First-principles data

| crystal | symmetry | case | theory | remark | result | expt. |
|---|---|---|---|---|---|---|
| C16H12FIO3S | P-1, no. 2 | - | r²SCAN+rVV10 | - | I quadrupolar coupling magnitude 1762 MHz; I NQR frequency ν_NQR (highest line) 529 MHz; principal component of the electric field gradient at the fluorine site 27.2 ×10²¹ V/m²; EFG asymmetry (F) 0.21 | - |
| chalcopyrite manganese germanium diarsenide | - | - | HSEsol | - | ΔH_f -0.22 eV/atom | - |
| Mn7Rh8Sb | Pm-3m, no. 221 | - | r²SCAN+rVV10 | - | atomic volume 14.2 Å³/atom | - |
| ScIrCuIn | F-43m, no. 216 | - | DFT-r2SCAN | - | density of states at the Fermi energy including spin-orbit interaction 0.57 per eV per atom | - |
| cotunnite hafnium oxide | Pnma, no. 62 | Nb_Hf | r²SCAN with HSE06 band edges | further charges may be stable | unpaired-spin count for q = +1 0.00; unpaired-spin count for q = 0 1; unpaired-spin count for q = -1 2 | - |
| Ga3Al2N3As2 | R3m, no. 160 | - | DFT-HSE06 | - | calculated band-gap energy 0.00 eV | - |
| Rh4NiIn5 | P4/mmm, no. 123 | (110) slab, d_slab = 4.4 Å | HSEsol | - | calculated band-gap energy 0.00 eV | - |
| Y2Ta2C3 | C2/m, no. 12 | - | DFT-r2SCAN | - | interband part of Im ε(ω) at a photon energy of 3 eV 9.2; interband part of Im ε(ω) at a photon energy of 5 eV 7.5 | - |
| Na7Au9S8 | C2, no. 5 | (001) slab | DFT-PBEsol | may be polar | E_surf 0.46 J/m² | - |
| MgHg2ZnTeS3 | Cm, no. 8 | - | DFT-HSE06 | - | atomic volume 25.7 Å³/atom | - |
| W4Rh5Zn | P4/mmm, no. 123 | (101) slab, d_slab = 8.2 Å | AM05 | - | density of states N(E) averaged over approximately E_F ± 0.2 eV 0.756 states/eV per atom | - |
| In4AlAs5 | I-4, no. 82 | (312) slab | DFT-r2SCAN | - | E_surf 0.63 J/m² | - |
| Cr(SO4)F | C2/c, no. 15 | - | r²SCAN+U | - | D_calc 3.46 g/cm3; energy relative to competing phases -5 meV/atom | - |
| Sr4Rh3C5 | C2/m, no. 12 | - | DFT-r2SCAN | - | C_abs/V of a small sphere in water (400–700 nm) 20 μm²/μm³; C_abs/V of a small sphere in water (700–1350 nm) 8.4 μm²/μm³ | - |
| MoCr2C | Cmcm | -1.5% uniaxial strain along [100] | DFT-PBEsol | - | density of states N(E) averaged over approximately E_F ± 0.2 eV 0.719 states/eV per atom; elastic strain energy 2.570 meV/atom; uniaxial stress (+ tensile, − compressive) -5.311 GPa | - |
| CsAuS3 | C2/c, no. 15 | - | HSEsol | - | atomic volume 28.9 Å³/atom | - |
| Cs2CoO3 | Cmce, no. 64 | (001) slab, terminated by a half-occupied layer of O, with Co beneath, from the bulk band edges | r²SCAN+U | - | surface electron affinity (EA) 2.73 eV | - |
| Zr2NbMoC4 | R3m | - | DFT-r2SCAN | - | C11 511 GPa; C12 141 GPa; C13 171 GPa; C33 502 GPa; C44 212 GPa; C14 -26.8 GPa | - |
| Sc6Ge | P21 | - | DFT-r2SCAN | - | atomic volume 23.2 Å³/atom | - |
| TaCoS5 | Cmcm, no. 63 | - | r²SCAN+rVV10 | - | ΔH_f -0.70 eV/atom | - |
| K2Ni2HfSe4 | P-1, no. 2 | - | DFT-r2SCAN | - | spacing between the uppermost valence band and the next one of like spin 0.29 eV | - |
| Zr4TiMoN6 | P3m1 | - | SevenNet-0 (machine-learned potential) | - | lowest optical-branch frequency at the BZ center (negative for an imaginary mode) 66.27 1/cm | - |
| SrPd2As2 | P4/mmm | - | DFT-r2SCAN | - | density of states at the Fermi energy 0.26 per eV per atom | - |
| rock-salt rubidium bromide | - | - | rVV10 | - | atomic volume 40.4 Å³/atom | volume 40.65 Å³/atom (diffraction) |